DFT results

| formula | symmetry | system | functional | remark | result | experimental value |
|---|---|---|---|---|---|---|
| Ni5PtFe4Mn2 | No. 25 | - | DFT-PBEsol | - | theoretical density 10.09 g/cm^3; mean nearest-neighbor separation 2.446 Å; lattice parameter a 2.532 Å; b lattice parameter 3.542 Å; cell length c 15.08 Å; average Pt-site bond length (12 nearest neighbors) 2.596 Å | - |
| Ga6As3P2Sb | Cm | +2% uniaxial strain along [001] | DFT (r2SCAN) | - | largest As–ligand distance in the first coordination shell 2.609 Å; mean lateral strain ε_lat -0.423 % | - |
| CuNa2As | No. 63 | (110) surface, outermost layer Na, subsurface As, from the bulk band edges | hybrid DFT (HSE06) | - | E_vac − E_CBM 1.89 eV | - |
| stannite Cu2ZnSiS4 | I-42m | Li on Zn's site, in the growth that favours it most | r2SCAN with HSE06 band edges | - | defect formation energy at the valence band maximum (q = 0) 0.78 eV; defect formation energy at the valence band maximum (q = -1) 0.93 eV | - |
| In2MgBa2 | No. 12 | - | DFT (r2SCAN) | - | density of states at the Fermi energy 0.69 per eV per atom | - |
| wurtzite BAs | - | uniaxial [0001] strain of -4.5% | CHGNet 0.3.0 (machine-learned potential) | - | volume 13.9 Å³/atom | unstrained BAs (F-43m): volume = 13.63 Å³/atom (diffraction) |
| TiCrB2 | Amm2 | - | DFT (r2SCAN) | metallic, and in good metals electrons carry most of the heat | ratio of bulk modulus to shear modulus 1.17; longitudinal sound velocity v_L 10.1 km/s; v_t 6.41 km/s; average speed of sound 7.05 km/s; Debye characteristic temperature 1001 K; minimum phonon thermal conductivity 2.9 W/(m·K) | - |
| ZnHg2MgS4 | No. 160 | (11-20) surface, t_film = 10.1 Å | AM05 | doubtful: it includes the strain energy of another functional's geometry | surface energy γ 0.36 J/m2 | - |
| Ga2CuAsSe2 | No. 119 | - | PET-MAD-S 1.6 (machine-learned potential) | - | heat of formation -0.52 eV per atom | - |
| Ta2LaRbO7 | No. 123 | - | DFT (r2SCAN) | without LO-TO splitting | highest-frequency Γ mode without LO–TO splitting 930 cm⁻¹ | - |
| BaSr2AlO4F | I4/mcm | at 600 K | DFT (r2SCAN) | - | wavenumber below which vibrational modes carry 50% of the heat current 64 cm⁻¹; wavenumber below which vibrational modes carry 90% of the heat current 330 cm⁻¹ | - |
| NbHTeSe | R3m | - | r2SCAN+rVV10 | - | electric field gradient (EFG) V_zz at niobium nuclei -2.73 ×10²¹ V/m²; asymmetry parameter η of the Nb EFG tensor 0.00; abs(C_Q) for Nb 21.1 MHz; highest-frequency Nb NQR line 3.52 MHz; electric field gradient (EFG) V_zz at hydrogen nuclei -0.60 ×10²¹ V/m²; asymmetry parameter η of the H EFG tensor 0.00 | - |